First-principles data

Compound; Space group; System; Theory; Remark; Result; expt.
Sc6Sb5Se; C2/m; -; r²SCAN; -; "imaginary part of the dielectric constant due to interband transitions at 0.5 eV 3.7; imaginary part of the dielectric constant due to interband transitions at 0.75 eV 7.6; imaginary part of the dielectric constant due to interband transitions at 1 eV 11; imaginary part of the dielectric constant due to interband transitions at 1.25 eV 11; imaginary part of the dielectric constant due to interband transitions at 1.5 eV 12; imaginary part of the dielectric constant due to interband transitions at 2 eV 14"; -
ZrPtSe3Te; No. 156; -; r2SCAN+rVV10; -; minimum optical phonon frequency ω_min at the Γ point (imaginary modes negative) 25.68 cm-1; -
half-Heusler ZrNiSn; F-43m; on the r2SCAN structure; CAM-B3LYP; -; calculated direct gap Eg^dir 3.50 eV; smallest direct gap 1.0 eV (half-Heusler, single crystal, optical reflectivity with Kramers-Kronig analysis)
GeO; No. 19; -; r²SCAN; -; "⟨V_Bader⟩(Ge) 17.0 Å³; ⟨V_Bader⟩(O) 13.8 Å³"; -
Ba2NdRuO6; No. 225; -; r²SCAN; 4f levels left out; "energy above the convex hull 0.0 meV per atom; density 6.62 g/cm3; net moment of the non-4f electrons 0.00 μB per formula unit"; -
Sc6NiRh5; No. 71; -; r²SCAN; -; "real relative permittivity (n² − k²) at 633 nm -5.8; ε″(633 nm) 10"; -
Ba2GeSe4; No. 40; biaxially strained by -1.6% in the (001) plane; HISS; -; calculated bandgap 3.03 eV; -
Fe2TiGa; No. 225; -; r²SCAN; -; "volume scaling exponent of the magnetic moment 1.44; bulk modulus of elasticity 119 GPa"; -
Sc3RhC4; No. 12; -; r²SCAN; -; "rhodium electric field gradient (Vzz) 1.84 ×10²¹ V/m²; ηQ(Rh) 0.13"; -
AsF4; No. 1; -; DD-RSH-CAM; -; calculated bandgap 9.67 eV; -
Hg4ZnS4Te; Imm2; -; PET-MAD-S 1.6 (machine-learned potential); -; V/N 26.3 Å3/atom; -
VSiO3; C2/c; -; r2SCAN+rVV10; -; magnetization M 0.00 μB/atom; -
C10H6Cl2N2O2; No. 14; -; r2SCAN+rVV10; -; me* 1.60 m0; -
La3AmO7; No. 63; -; r2SCAN shifted to the HSE06 gap; -; "static refractive index n(0) 2.10; high-frequency relative permittivity 4.40; real part of the complex refractive index at 589 nm 2.18; Δn(λ → ∞) 0.051; birefringence at a wavelength of 589 nm 0.039; optical absorption edge at 1 μm⁻¹ (direct transitions only) 2.78 eV"; -
Cu3TaTe3S; No. 160; T/K = 300; r2SCAN+rVV10; -; "lattice thermal conductivity 5.2 W m-1 K-1; lattice thermal conductivity without isotope scattering 5.3 W m-1 K-1; lattice contribution to the thermal conductivity with 100 nm grains 2.7 W m-1 K-1; lattice thermal diffusivity αL 3.2 mm²/s; volumetric specific heat at constant volume 1.61 MJ/(m³ K); anharmonic phonon linewidth as a percentage of phonon frequency (weighted by heat capacity) 1.5"; -
SrMgO2; No. 62; -; r²SCAN; -; me* 0.39 m0; -